Simulation summary

At the r2SCAN with HSE06 band edges level, IrGa in contact with H-terminated diamond(110) (remark: this method failed its lab check) shows an n-type Schottky barrier of 4.92 eV and a p-type Schottky barrier of 0.38 eV.
At the r2SCAN level, a (001) slab of tetragonal LiFe3Ni12 (#123) shows a surface energy γ of 1.98 J m⁻².
When PtP2O7 (P21/c) is measured, the volume is 12.11 Å³/atom (diffraction). According to r2SCAN, PtP2O7 (P-1) has a cell volume per atom of 12.3 Å^3/atom.
At the r2SCAN level, orthorhombic La2RhN3 (#71) shows an unscreened plasma energy of the conduction electrons of 3.75 eV, a lowest unscreened intraband plasma energy over electric-field directions of 1.18 eV, a lowest bulk plasmon energy of 12.38 eV, a solar absorptance of an opaque sample of 59 %, a T_lum (film thickness 10 nm) of 50 % and a width of the photon-energy range with hyperbolic dispersion of 1.32 eV.
According to r2SCAN+rVV10, C15H14N2OSe (P-1) has a cell volume per atom of 9.7 Å^3/atom.
According to r2SCAN, La10Sn3As3 (P-62m) has a net spin moment of 0.06 μB/atom.
At the r2SCAN level, HfPd2Pt (Cmcm) shows a NN Pd–Pd separation of 2.78 Å, a minimum Pd–Pt interatomic distance of 2.79 Å and a minimum Hf–Pt interatomic distance of 2.81 Å.
According to r2SCAN, orthorhombic Ir3Zn (#44) has a wavelength of the dip in reflectivity of 510 nm.
At the r2SCAN level, orthorhombic RbY2CuS4 (#63) shows an electric field gradient (EFG) Vzz at copper nuclei of -2.83 ×10²¹ V/m², an asymmetry parameter of the electric field gradient at Cu of 0.68, a Cu quadrupolar coupling magnitude of 15.1 MHz and a highest ν_NQR(Cu) of 8.09 MHz.
According to PBEsol, cubic MgSc3N (#221) (remark: without LO-TO splitting) has a highest-frequency Γ mode without LO–TO splitting of 402 cm⁻¹.
At the PET-OMat-S (machine-learned potential) level, trigonal Hf2NiCu3AlGa (#156) (periodic 1/1 multilayer) shows an E_f of -0.39 eV per atom.
At the r2SCAN level, tetragonal ScNiPt2 (#123) shows an imaginary part of the interband dielectric function at 0.5 eV of 14, an imaginary part of the interband dielectric function at 0.75 eV of 23, an imaginary part of the interband dielectric function at 1 eV of 24, an imaginary part of the interband dielectric function at 1.25 eV of 22, an imaginary part of the interband dielectric function at 1.5 eV of 26 and an imaginary part of the interband dielectric function at 2 eV of 33.
At the r2SCAN level, orthorhombic Ni2AlSi3 (#20) shows a cell volume per atom of 12.9 Å^3/atom.
According to r2SCAN, tetragonal Sc3Cu2Cd (#123) has an intraband plasma frequency of 4.87 eV, a √⟨v_F²⟩ of 5.18 ×10⁵ m/s, a product of resistivity and mean free path of 10.9 ×10⁻¹⁶ Ω m², a plasma frequency along the direction where it is lowest of 4.76 eV, a maximum plasma frequency of 4.93 eV and a resistivity–mean free path product along the best axis of 10.7 ×10⁻¹⁶ Ω m².
According to r2SCAN, tetragonal TaCuSn2 (#129) has an intraband plasma frequency of 1.75 eV, a √⟨v_F²⟩ of 2.71 ×10⁵ m/s, a product of resistivity and mean free path of 51.3 ×10⁻¹⁶ Ω m², a plasma frequency along the direction where it is lowest of 1.30 eV, a maximum plasma frequency of 1.94 eV and a resistivity–mean free path product along the best axis of 43.0 ×10⁻¹⁶ Ω m².
According to r2SCAN with HSE06 band edges, the O self-interstitial in orthorhombic Sr2SnO4 (distrontium stannate) (#64) (remark: further charges may be stable) has an E(+/0) - E_VBM of 1.02 eV, an E_CBM - E(+/0) of 3.59 eV, an E(0/2-) - E_VBM of 2.91 eV and an E_CBM - E(0/2-) of 1.70 eV.
According to r2SCAN, orthorhombic CaMg5 (#65) has an electric field gradient (EFG) Vzz at calcium nuclei of 0.29 ×10²¹ V/m², an asymmetry parameter of the electric field gradient at Ca of 0.33, a Ca quadrupolar coupling magnitude of 0.290 MHz and a highest ν_NQR(Ca) of 0.061 MHz.
According to r2SCAN+rVV10 with HSE06 band edges, the SrZn2As2(10-11)/AlGaAs2(100) [zincblende (110)] interface has a valence band offset (SrZn2As2 relative to AlGaAs2) of 0.49 eV and a conduction band offset (SrZn2As2 relative to AlGaAs2) of -0.17 eV.
According to r2SCAN + spin-orbit coupling, conduction electrons in tetragonal Ba2Ca2Bi2Se (#139) (remark: The undoped crystal's own electrons and holes change the coefficient by 10 μV/K or more up to 10¹⁸ per cm³ at 600 K and up to 10¹⁹ at 900 K, and the second set's often at heavier doping and lower temperature too. Those values hang on the gap, and on giving electrons and holes the same relaxation time. r2SCAN usually makes a gap too narrow. HSE06 gives these bands a gap of 0.45 eV) has a S at carrier concentration 1e+18 cm⁻³ and T = 600 K of -168 μV K⁻¹, a S at carrier concentration 1e+19 cm⁻³ and T = 600 K of -243 μV K⁻¹ and a S at carrier concentration 1e+20 cm⁻³ and T = 600 K of -105 μV K⁻¹.
According to r2SCAN, Sr2CuVO3S (P4/nmm) (remark: the magnetic order is undecided) has a net spin moment of 0.00 μB/atom.
At the r2SCAN+rVV10 level, monoclinic ordered HfS1.75Se0.25 (#8) shows a cell volume per atom of 22.8 Å^3/atom.
According to r2SCAN, monoclinic BaCo2NbN3 (#11) has a net spin moment of 0.33 μB/atom.
According to r2SCAN with HSE06 band edges, F replacing O in orthorhombic Cs3IO5 (#63) (Wyckoff position 8g (0.19, 0.75, 0.25), in equilibrium with the host's decomposition products) has a formation energy for EF in the middle of the band gap of 1.25 eV.
According to HSE06, cubic PdPtSb (#216) has a lowest optical-branch frequency at the BZ center (negative for an imaginary mode) of 133.1 cm⁻¹.